First-principles data

Measurements on V1 Zn3 (Pm-3m) find a volume of 14.24 Å³/atom (diffraction). At the PBEsol level, V1 Zn3 [Pm-3m] shows a cell volume per atom of 13 Å^3/atom.

At the r²SCAN+U level, Li2 Ni1 O3 [C2/m] (temp. 300 K) shows an a-axis lattice thermal conductivity of 16 W/m-K, a κL,b of 14 W/m-K and a lattice part of the thermal conductivity along c of 8.8 W/m-K.

At the r²SCAN level, C1 Cr6 N3 [R3] shows a PDOS(EF) of chromium 3d orbitals per eV per atom of Cr of 0.62, a PDOS(EF) of carbon 2p orbitals per eV per atom of C of 0.089 and a PDOS(EF) of nitrogen 2p orbitals per eV per atom of N of 0.080.

According to HSE06, Al2 As2 In1 Sb1 [Pm] has a calculated band gap of 0.9 eV.

At the r²SCAN+rVV10 level, Ca2 Mg1 Pb1 Te4 [P2/m] shows a NN Mg–Te separation of 3.06 Å, a NN Ca–Te separation of 3.12 Å and a NN Pb–Te separation of 3.18 Å.

According to HSE06, Ag2 Al1 Ti1 [Fm-3m] has a cell volume per atom of 16 Å^3/atom.

In the lab, In4 Se3 (Pnnm) shows a longitudinal speed of sound of 3.15 km/s (polycrystal, ultrasonic measurement), a transverse speed of sound of 1.81 km/s (polycrystal, ultrasonic measurement) and a Debye temperature of 198 K (from elastic constants, ultrasonic pulse-echo). According to RPBE, In4 Se3 [Pnnm] has a vL of 2.07 km s⁻¹, a vT of 1.30 km s⁻¹ and a Debye characteristic temperature of 129 K.

At the r²SCAN+rVV10 with HSE06 band edges level, the Ag2SiO3(011)/PbSe(110) heterojunction shows a valence-band offset (Ag2SiO3 minus PbSe) of -1.38 eV.

At the r²SCAN shifted to the HSE06 gap level, Co1 Cu1 H6 Na2 [P-3m1] shows a calculated absorption onset relative to the band gap of 0.34 eV, a direct absorption onset at α = 10 μm⁻¹ of 2.91 eV, a coefficient of direct absorption for 589 nm light of 0.00 per μm and an ideal PCE at 0.5 μm absorber thickness (direct transitions only) of 12.4 %.

According to r²SCAN+rVV10, Br7 Sc3 Se1 [P3m1] has a conduction-band effective mass parallel to the ab plane of 1.3 mₑ.

According to r²SCAN, NaBa2OsO6 [Fm-3m] has a real part of the dielectric constant at a wavelength of 633 nm of 7.0 and an imaginary relative permittivity (2nk) at 633 nm of 0.31.

At the HSE06 level, Ag in an interstitial position (Ag_i) in amorphous Si2N2O (mean of the individual site values) (remark: this method failed its lab check in oxides; a learned potential made the glass) shows an effective Hubbard correlation energy U of the defect in the 0 charge state of 0.09 eV.

At the rVV10 level, Cl1 F5 O2 W2 [C2/m] shows a cell volume per atom of 14 Å^3/atom.

At the GW (G₀W₀@HSE06) level, As1 Ga1 Se1 Si1 [P3m1] shows a calculated min. direct gap of 2.247 eV.

According to HSE06, a Te vacancy (VTe) in ordered Hg0.25Cd0.75Te [P-4m2] (Wyckoff site 2g, x = 0, y = 0.5, z = 0.13) has an ε(+2/0) − Ev of 0.65 eV and an Ec − ε(+2/0) of 0.47 eV.

At the r²SCAN level, As1 In3 O7 [C222_1] shows a density ρ of 7.05 g cm⁻³, a ΔE vs. competing phases of 25 meV per atom and an energy of cohesion of 4.39 eV atom⁻¹.

According to r²SCAN with spin–orbit coupling, Ga2 Mn1 Rh1 [P4/mmm] has an anisotropy constant K of 0.86 MJ/m³, a MCA energy of 0.30 meV per magnetic atom, a magnetic anisotropy field HK of 3.6 T, a magnetic hardness parameter √(K/(μ₀M_s²)) of 1.75, a theoretical maximum energy product of 70 kJ/m³ and a spin magnetization μ₀M of 0.60 T.

At the r²SCAN level, In2 Ni1 Pd1 [P4/mmm] shows a C11 of 166 GPa, a C12 of 117 GPa, a C13 of 124 GPa, a C33 of 161 GPa, a C44 of 63.3 GPa and a C66 of 62.7 GPa.

At the r²SCAN+rVV10 with HSE06 band edges level, the ZnGa2Te4(100)/ThOSe(001) heterojunction shows a valence-band offset (ZnGa2Te4 minus ThOSe) of 0.05 eV and a conduction-band offset (ZnGa2Te4 minus ThOSe) of 0.28 eV.

According to r²SCAN+U, F6 Fe2 Zn1 [P4_2/mnm] has a K/μ of 3.20, a longitudinal sound velocity vL of 5.99 km s⁻¹, a speed of sound (transverse waves) of 2.81 km s⁻¹, an average speed of sound of 3.17 km s⁻¹, a Debye characteristic temperature of 412 K and a minimum lattice thermal conductivity κ_min of 1.2 W/m-K.

According to r²SCAN+rVV10, Pr3 Sb5 Ti1 [P6_3/mcm] has a principal EFG component Vzz at the Ti site of -4.18 ×10²¹ V/m², an EFG asymmetry (Ti) of 0.00, an abs(CQ) for Ti of 24.9 MHz and a highest Ti NQR frequency of 5.35 MHz.

As measured, unstrained CuCl (sphalerite, F-43m) has a bulk modulus of 39.3 GPa. According to GFN1-xTB (tight binding), CuCl [F-43m] (on the lattice of CuBr) has a bulk modulus of 28 GPa.

According to r²SCAN, Al8 Ir2 Ti1 [Immm] has a modulus of rigidity of 89.8 GPa, a Young's modulus of 223 GPa, a lateral contraction ratio ν of 0.24, a density ρ of 6.38 g cm⁻³, a hydrostatic bulk modulus of 141 GPa and a universal anisotropy index (5G_V/GR + KV/KR − 6) of 0.27.

According to r²SCAN, Ba2 Cu3 Ge5 [Ibam] has a bare conduction-electron plasma energy Ep of 3.61 eV, a minimum unscreened plasma energy over polarizations of 2.77 eV, a ħω of the lowest plasmon of 12.50 eV, a Q_LSP (−ε′/ε″) at 633 nm of 0.04, a solar absorptivity of the opaque material of 42 % and a VLT (10 nm film) of 29 %.

According to r²SCAN with spin–orbit coupling, Bi3TiSbO9 [P21] has a band gap Eg including spin-orbit coupling (r2SCAN) of 3.04 eV.

According to PBEsol, Ir1 Ni2 Pt1 Si2 [P4mm] has a lowest zone-center optical phonon frequency (negative if imaginary) of 97.24 cm-1.

At the r²SCAN level, Cu1 Nb5 [P4/mmm] shows a principal EFG component Vzz at the Cu site of 0.19 ×10²¹ V/m², an EFG asymmetry (Cu) of 0.00, an abs(CQ) for Cu of 1.01 MHz and a highest Cu NQR frequency of 0.507 MHz.

At the r²SCAN level, Al1 Nb1 O8 Sr4 [P2_1/c] shows a NN Al–O separation of 1.75 Å, a NN Nb–O separation of 1.89 Å and a NN Sr–O separation of 2.38 Å.

According to r²SCAN+rVV10, ZnBr2·2H2O [Immm] has a density ρ of 3.20 g cm⁻³.

At the HSE06 level, the As–vacancy complex (AsSi–VSi) in 4H-SiC (remark: As_Si–v_Si(+1) can rearrange into a lower defect; As_Si–v_Si can rearrange into a lower defect; another spin is within 0.1 eV) shows a magnetic moment (q = +1) of 0 μB.

According to r²SCAN, Ga1 Nb1 O5 Pb1 [C2/c] has a principal EFG component Vzz at the Nb site of 5.61 ×10²¹ V/m², an EFG asymmetry (Nb) of 0.41, an abs(CQ) for Nb of 43.4 MHz and a highest Nb NQR frequency of 7.14 MHz.

According to r²SCAN, luzonite-type In0.25Ga0.75P has an average static dielectric constant of 11.9, a mean polar optical phonon energy of 47 meV and an average phonon energy ⟨ħω⟩ of 30 meV.